First-principles data

According to LDA, B19 PtMo (-2.4% biaxial (010) strain at constant perpendicular cell length) has a calculated band gap E_g of 0.0 eV.
According to r2SCAN, Ga₇Ca₁₁ (Fm3̄m) has a calculated band gap E_g of 0.0 eV.
At the HSE06 level, Y₃TmSe₃S₃ (I2₁3) (remark: 4f levels left out) shows a calculated band gap E_g of 2.8 eV.
According to r2SCAN, ordered Hf₀.₅Ti₀.₅V₂ (R3m) has a calculated band gap E_g of 0.0 eV.
At the HISS level, NiIrMo₂ (Pmm2) shows a calculated band gap E_g of 0.0 eV.
At the HSE06 level, ordered Ga₀.₄Al₀.₆N (C2/m) shows a calculated band gap E_g of 3.9 eV. In experiments on Ga0.4Al0.6N (alloy, wurtzite, P63mc), the band gap is 4.72 eV (film, 295 K, optical transmission).
According to HSE06, ZrFe₄O₈ (C2) has a calculated band gap E_g of 3.2 eV.
At the HSE06 level, BaSbO₃ (C2/m) (+0.75% uniaxial strain parallel to [001]) (remark: doubtful: the k-points may have missed a band edge, or a crossing of bands) shows a calculated band gap E_g of 1.6 eV. In experiments on unstrained BaSbO3 (breathing-distorted cubic perovskite, Fm-3m), the smallest direct gap is 2.54 eV (powder, 300 K, diffuse reflectance spectroscopy).
According to optB88-vdW, a (100)-oriented surface of RuLaGe₃ (I4mm) (slab thickness = 6.6 Å) has a calculated band gap E_g of 0.0 eV.
According to HSE06, Cr₂AlBaO₈ (P1) has a calculated band gap E_g of 1.6 eV.
According to r²SCAN+rVV10, TlBaNbS4 (Pnma) has a calculated band gap E_g of 2.4 eV.
According to HSE06, V₂FeO₆ (C2/c) has a calculated band gap E_g of 1.8 eV.
According to HSE06, RuCrP (P6̄2m) has a calculated band gap E_g of 0.0 eV.
According to BLYP, KLaTi2O6 (Amm2) has a calculated band gap E_g of 1.9 eV.
At the HSE06 level, BaNaBSe₃ (C2/m) shows a calculated band gap E_g of 2.6 eV.
According to vdW-DF-cx, ScMg₂As₂ (P3̄m1) has a calculated band gap E_g of 0.0 eV.
At the HSE06 level, CrMnCuSe₄ (Imma) shows a calculated band gap E_g of 0.0 eV.
At the HSE06 level, VGaO₄ (Cmcm) shows a calculated band gap E_g of 4.8 eV.
According to GW (G₀W₀@PBE), GaBN₂ (Aem2) (P = 4 GPa) has a calculated band gap E_g of 3.4 eV.
At the HSE06 level, Ce3Th2O9 (Cm) shows a calculated band gap E_g of 0.2 eV.
According to r²SCAN0, B-type Sm₂O₃ (remark: 4f levels left out) has a calculated band gap E_g of 6.4 eV. In experiments on Sm2O3 (B-form, C2/m), the optical gap is 5.04 eV (film, 298 K, UV absorption edge).
According to HSE06, RhZrLiGe (F4̄3m) has a calculated band gap E_g of 2.1 eV.
At the HSE06 level, Ag₃SbBr₂F₆ (C2/m) shows a calculated band gap E_g of 2.8 eV.
At the GW (G₀W₀@r²SCAN) level, CdGeAsP (I2₁2₁2₁) shows a calculated band gap E_g of 1.0 eV.